DFT results

We ran AM05 on cubic ZnS (at 1.5 GPa) and found that its volume is 19.3 Å³/atom. When ZnS (F-43m) at ambient pressure is measured, the volume is 19.84 Å³/atom (diffraction).
When Rb₂AgBiCl₆ (rubidium silver bismuth chloride) (Fm3̄m) is calculated with r2SCAN+rVV10, the volume is 30.2 Å³/atom.